Compound & Space group & Case & Theory & Remark & Result & experiment \\
\hline
C5H6N2O5 & P-1, No. 2 & - & r²SCAN+rVV10 & - & hydrostatic pressure coefficient of the energy gap -128 meV/GPa; calculated derivative of the band gap with respect to ln V 1.94 eV; calculated dE_g^dir/d ln V 1.14 eV; incompressibility K 15.2 GPa & - \\
LiSc2TaO6 & R3 & - & r²SCAN & - & zz component of the Li electric-field-gradient tensor in its principal axis system 0.164 ×10²¹ V/m²; ηQ(Li) 0.00; magnitude of the Li quadrupole coupling constant 0.159 MHz; highest nuclear quadrupole resonance frequency of lithium 0.079 MHz; zz component of the Ta electric-field-gradient tensor in its principal axis system 13.3 ×10²¹ V/m²; ηQ(Ta) 0.00 & - \\
Sr3NaBr7 & Cmcm, No. 63 & - & r²SCAN+rVV10 & - & E_form -2.25 eV per atom & - \\
Ni5SrGe3 & Cmcm, No. 63 & - & r²SCAN & - & ρλ figure of merit along the worst transport axis 24.6 ×10⁻¹⁶ Ω m² & - \\
Y3Si2O8Cl & Pnma & - & r²SCAN with spin–orbit coupling & - & valence-band spin splitting Δv 0.00 meV; linear-in-k valence-band spin-splitting parameter 0.00 eV Å; spin-orbit-induced spin splitting in the conduction band 0.00 meV; linear spin-splitting coefficient of the conduction band 0.00 eV Å & - \\
HgAg2SiSe3S & Cm, No. 8 & - & r²SCAN and r²SCAN+rVV10 & signs depend on the cell's orientation & Pockels tensor component r11 (electronic part) 4.12 pm/V; Pockels tensor component r51 (electronic part) 2.34 pm/V; Pockels tensor component r13 (electronic part) 2.29 pm/V; Pockels tensor component r31 (electronic part) 4.46 pm/V; Pockels tensor component r53 (electronic part) 4.32 pm/V; Pockels tensor component r23 (electronic part) -1.56 pm/V & - \\
SnSr2 & Fm-3m, No. 225 & - & DFT-LDA & - & lowest optical-branch frequency at the BZ center (negative for an imaginary mode) 111.6 cm^-1 & - \\
zinc-blende gallium antimonide & F-43m, No. 216 & - & HSE & - & E_form -0.25 eV per atom & formation enthalpy = -41.9 kJ/mol, or -0.217 eV per atom \\
Al2Ti5C3 MAX phase & - & at 600 K & r²SCAN & - & median mean free path of heat carriers 18 nm; median heat-carrier speed 3.4 km s⁻¹; median relaxation time τ of the heat carriers 5.1 ps & - \\
nickel-tungsten metallic glass (57 at.% Ni and 43 at.% W) & - & - & r²SCAN & a learned potential made the glass; some cells are partly ordered & harmonic specific heat at 500 K 0.216 J/(g K); harmonic specific heat at 600 K 0.218 J/(g K) & - \\
PuAcNa2Te4 & P2/m, No. 10 & - & r²SCAN+rVV10 & - & E_form -1.50 eV per atom & - \\
K2Te & Fm-3m & F on Te's site & r²SCAN+rVV10 with HSE06 band edges & - & (+1/0) thermodynamic transition level above the valence band edge 2.07 eV; (+1/0) thermodynamic transition level below the conduction band edge 0.93 eV & - \\